Computed values

Task: estimate the r2SCAN result for tetragonal SrGa₂Te₄ (I422).
Answer: ω_max(Γ) without LO-TO splitting 234 1/cm, frequency ω of the phonon with the highest infrared intensity 182 1/cm, relative contribution of the strongest band to the total infrared intensity 44 %, integrated molar absorption coefficient of the strongest IR line 585 km/mol per formula unit and volume-normalised total infrared band strength 5.64 km/mol per Å³

Q: What does r2SCAN give for monoclinic K₂Li₂TiSe₄ (P2/c)?
A: The ω_max(Γ) without LO-TO splitting is 402 1/cm, the ν (strongest Raman line) is 222 1/cm, the scattering efficiency S of the strongest band at Raman shifts above 50 cm⁻¹ is 713.9 10⁻⁹ per cm and steradian, the total Raman efficiency S_tot for shifts above 50 cm⁻¹ without LO lines is 1736.8 10⁻⁹ per cm and steradian and the area fraction of the most intense Raman band among all bands above 50 cm⁻¹ (excluding longitudinal modes) is 41 %.

Task: estimate the r2SCAN result for triclinic lithium lanthanum tungstate (P1).
Answer: ω_max(Γ) without LO-TO splitting 935 1/cm, Raman shift of the strongest line from 120 to 400 cm⁻¹ 329 1/cm, absolute Raman efficiency of the dominant line in the 120–400 cm⁻¹ window 84.5 10⁻⁹ per cm and steradian, differential Raman cross-section per unit volume summed over all non-LO lines between 120 and 400 cm⁻¹ 369.4 10⁻⁹ per cm and steradian and integrated intensity of the strongest Raman peak between 120 and 400 cm⁻¹ relative to the whole spectrum 8 %

Q: What does r2SCAN give for rhombohedral potassium aluminum molybdate (R3̄)?
A: The ω_max(Γ) without LO-TO splitting is 960 1/cm, the Raman shift of the strongest line from 120 to 400 cm⁻¹ is 397 1/cm, the absolute Raman efficiency of the dominant line in the 120–400 cm⁻¹ window is 117.6 10⁻⁹ per cm and steradian, the differential Raman cross-section per unit volume summed over all non-LO lines between 120 and 400 cm⁻¹ is 305.7 10⁻⁹ per cm and steradian and the integrated intensity of the strongest Raman peak between 120 and 400 cm⁻¹ relative to the whole spectrum is 19 %.
As measured, KAlMo2O8 (P-3m1) has a highest zone-centre phonon of 1003 cm⁻¹ (powder, 295 K, Raman spectroscopy).

Q: What does r2SCAN give for monoclinic sodium carbonate (C2/m)?
A: The ω_max(Γ) without LO-TO splitting is 1457 1/cm.
Experimentally, Na2CO3 (C2/m) has a highest zone-centre phonon of 1425 cm⁻¹ (film, 80 K, infrared absorption).

Task: estimate the r2SCAN result for rhombohedral CaLaH₅ (R3m).
Answer: ω_max(Γ) without LO-TO splitting 1153 1/cm, frequency ω of the phonon with the highest infrared intensity 575 1/cm, relative contribution of the strongest band to the total infrared intensity 52 %, integrated molar absorption coefficient of the strongest IR line 10065 km/mol per formula unit and volume-normalised total infrared band strength 226.48 km/mol per Å³

Q: What does r2SCAN give for ThCr2Si2-type YIr₂Si₂?
A: The ω_max(Γ) without LO-TO splitting is 486 1/cm, the lowest optical phonon frequency is 109 1/cm and the frequency ω for in-phase motion of yttrium and its periodic copies is 134 1/cm.

Task: estimate the r2SCAN result for Tl2SnF6 (Fm-3m).
Answer: ω_max(Γ) without LO-TO splitting 560 1/cm

Task: estimate the r2SCAN result for cubic Pd₃AuH (Pm3̄m).
Answer: ω_max(Γ) without LO-TO splitting 218 1/cm, lowest optical phonon frequency 17 1/cm and hydrogen vibration frequency with the remaining atoms frozen 103 1/cm

Task: estimate the r2SCAN result for trigonal Sr₂PdC₃ (P3m1).
Answer: ω_max(Γ) without LO-TO splitting 1412 1/cm, lowest optical phonon frequency 31 1/cm and RMS phonon frequency 681 1/cm

Task: estimate the r2SCAN result for Na2S2O5 (P21/m).
Answer: ω_max(Γ) without LO-TO splitting 1203 1/cm

Q: What does r2SCAN give for monoclinic SrThNb₂O₈ (C2)?
A: The ω_max(Γ) without LO-TO splitting is 810 1/cm, the Raman shift of the strongest line from 700 to 1400 cm⁻¹ is 810 1/cm, the absolute Raman efficiency of the dominant line in the 700–1400 cm⁻¹ window is 277.5 10⁻⁹ per cm and steradian, the differential Raman cross-section per unit volume summed over all non-LO lines between 700 and 1400 cm⁻¹ is 294.9 10⁻⁹ per cm and steradian and the integrated intensity of the strongest Raman peak between 700 and 1400 cm⁻¹ relative to the whole spectrum is 24 %.